First-principles data

monoclinic Mo3TaW8 in C2/m, #12 / r2SCAN / mean interband ε2 from 800 to 2500 nm: 27
monoclinic AsCuSe3Sn in P2_1/m, #11 / r2SCAN / electron mass (along b): 0.15 m_e / electron mass (at 5° from a): 0.37 m_e / electron mass (at 5° from the normal to the ab plane): 1.6 m_e
a-Ge–Sb–Te–Se (19 at.% Ge, 28 at.% Sb, 32 at.% Te and 21 at.% Se) / r2SCAN+rVV10 (remark: a learned potential made the glass; this method failed its lab check; its conductivities tend to be low) / Allen-Feldman thermal conductivity (600 K): 0.159 W/(m K)
monoclinic NiScSi2Ti in C2/m, #12 / r2SCAN / elastic constant (C46): 16.9 GPa
monoclinic AgLaSe3Sn in P2_1/m, #11 / r2SCAN+rVV10 shifted to the HSE06 gap / refractive index at long wavelengths: 3.13 / electronic permittivity: 9.77 / refractive index at 589 nm: 3.82 / birefringence at long wavelengths: 0.209 / birefringence at 589 nm: 0.435 / onset of direct absorption at 1 per μm: 2.05 eV
monoclinic AlInN4Sc2 in Pm, #6 / r2SCAN / computed smallest direct gap: 2.510 eV
Bi2AlS4I in C2/m / HSE06 / computed least direct gap: 2.28 eV / computed band gap with spin-orbit coupling: 1.55 eV / computed least direct gap with spin-orbit coupling: 1.55 eV
triclinic MgMo3S4 in P-1, #2 / r2SCAN (remark: without LO-TO splitting) / top optical phonon: 431 cm⁻¹
Al3Mg/a-SiO2 / r2SCAN (remark: a learned potential made the glass) / effective work function: 3.465 eV / work function of the parted electrode: 3.654 eV / unrelaxed work of separation: 1.239 J/m²
HfTiGe in I4/mmm / vdW-DF2 / density of states within about 0.2 eV of the Fermi level: 0.936 states/eV per atom
tetragonal Al2Ni9Zr in P4/mmm, #123 / r2SCAN / states at the Fermi level: 0.59 per eV per atom
TiTa4Fe6Sb5 in I-4 / r2SCAN / shear modulus: 91 GPa / Young's modulus: 234 GPa
trigonal Nb3SbV8 in P3m1, #156 / r2SCAN / field gradient Vzz (Sb): -0.09 ×10²¹ V/m² / field gradient's asymmetry (Sb): 0.00 / quadrupole coupling size (Sb): 1.19 MHz / highest NQR line (Sb): 0.358 MHz
monoclinic Cd4GeS6 in Cc, #9 / r2SCAN / r2SCAN gap without the coupling: 1.86 eV [measured: band gap = 2.52 eV]
AlZrTaO6 in P42nm, neutral Ta vacancy, 36-atom cell, from the pure elements / r2SCAN+D3(BJ)-ATM (remark: doubtful: it includes the strain energy of another functional's geometry) / defect formation energy: 17.84 eV
monoclinic AsK3S11Ta2 in Cc, #9 / r2SCAN0 / energy of formation: -1.02 eV per atom
OZn, Si_Zn–Va_Zn complex / PBE0 / binding energy (positive if they attract) (Si_Zn(+2) + v_Zn(0) → Si_Zn–v_Zn(+2)): 0.85 eV / binding energy (positive if they attract) (Si_Zn(+2) + v_Zn(-1) → Si_Zn–v_Zn(+1)): 1.57 eV / binding energy (positive if they attract) (Si_Zn(+2) + v_Zn(-2) → Si_Zn–v_Zn(0)): 2.14 eV
Fe3AlGe2 in P4/mmm / PBEsol / density of states within about 0.4 eV of the Fermi level: 0.825 states/eV per atom
orthorhombic Mo2O11P2 in Pnma, #62, Li_i center / DD-RSH-CAM (remark: further charges may be stable) / transition level above valence band (+1/0): 4.54 eV / transition level below conduction band (+1/0): 1.70 eV
orthorhombic CaO3S in Ama2, #40 / r2SCAN / electron density of states mass: 5.0 m_e / effective density of conduction states at 300 K: 2.8e+20 per cm³ / distance to the next conduction band: 0.08 eV / hole mass: 2.8 m_e / hole density of states mass: 7.8 m_e / effective density of valence states at 300 K: 5.5e+20 per cm³
rhombohedral Ga3O6V in R-3, #148 / r2SCAN+U / net moment: 0.00 μB per atom
tetragonal InPd2Th2 in P4/mbm, #127 / r2SCAN / highest mode slope: 2.8 cm-1/GPa / highest mode Gruneisen parameter: 1.90 / least Gruneisen parameter of modes from 50 cm-1: 1.4 / bulk modulus: 107 GPa
single-layer BiOBr in contact with Mo(110) / r2SCAN+rVV10 / unrelaxed work of separation: 0.695 J/m² / spacing: 2.58 Å / work function of the contact: 4.80 eV / change of vacuum level on adding the sheet: -0.583 eV
trigonal AgCu2In2Ni in P3m1, #156, Cd_Ag center, 1 in every 6 substituted / HSE06 / density of states within about 0.4 eV of the Fermi level: 0.258 states/eV per atom
RuWO4 in Cmmm, 1 + 1 superlattice / PBEsol+DMFT / largest lasting moment of a d shell in the paramagnet: 0.291 μB / largest instantaneous moment of a d shell: 1.346 μB / mass enhancement of the quasiparticles: 1.348
AlO4P tridymite in P6_3mc, #186 / r2SCAN / mean electronic permittivity: 1.95 [measured: AlO4P (P3221): electronic permittivity = 2.35 (along c, optical value quoted from Weber's handbook)]
HfZrO4 in Pc, Y on Hf's site, an ordered alloy / HSE06 / net spin moment (charge 0): 1 μB / net spin moment (charge -1): 0 μB
Rh3IrAl4 in P4/mmm, at 2.5 GPa / HSE06 / computed band gap: 0.00 eV
tetragonal AlGa4Ir5 in P4/mmm, #123 / r2SCAN / states at the Fermi level per eV per atom of its element (Ir 5d): 0.51 / states at the Fermi level per eV per atom of its element (Ga 4s): 0.056 / states at the Fermi level per eV per atom of its element (Ga 4p): 0.10 / states at the Fermi level per eV per atom of its element (Al 3p): 0.075
tetragonal Au4Ga3SnSr2 in P-4m2, #115 / r2SCAN / states at the Fermi level per eV per atom of its element (Sr 4d): 0.43 / states at the Fermi level per eV per atom of its element (Au 5d): 0.099 / states at the Fermi level per eV per atom of its element (Ga 4s): 0.073 / states at the Fermi level per eV per atom of its element (Ga 4p): 0.53 / states at the Fermi level per eV per atom of its element (Sn 5s): 0.058 / states at the Fermi level per eV per atom of its element (Sn 5p): 0.34
KLaS2 in P63/mmc / LDA / shear modulus (Hill average): 24.83 GPa / Young's modulus (Hill average): 62.82 GPa / elastic constant C11: 87.21 GPa / elastic constant C12: 31.69 GPa / elastic constant C13: 25.82 GPa
pyrite-type MgTe2, temperature: 300 / r2SCAN+rVV10 / lattice thermal conductivity in its best direction at 300 K by the Boltzmann equation in r2SCAN: 4.40 W/(m K) / mean lattice thermal conductivity with one isotope of each element at 300 K by the Boltzmann equation in r2SCAN: 4.90 W/(m K) / share of the heat-carrying phonons' scattering that is by four-phonon collisions at 300 K by the Boltzmann equation in r2SCAN: 21.4 % / free path beyond which half of the heat is carried at 300 K by the Boltzmann equation in r2SCAN: 32.9 nm / lattice thermal conductivity along a at 300 K by the Boltzmann equation in r2SCAN: 4.40 W/(m K) / lattice thermal conductivity along b at 300 K by the Boltzmann equation in r2SCAN: 4.40 W/(m K)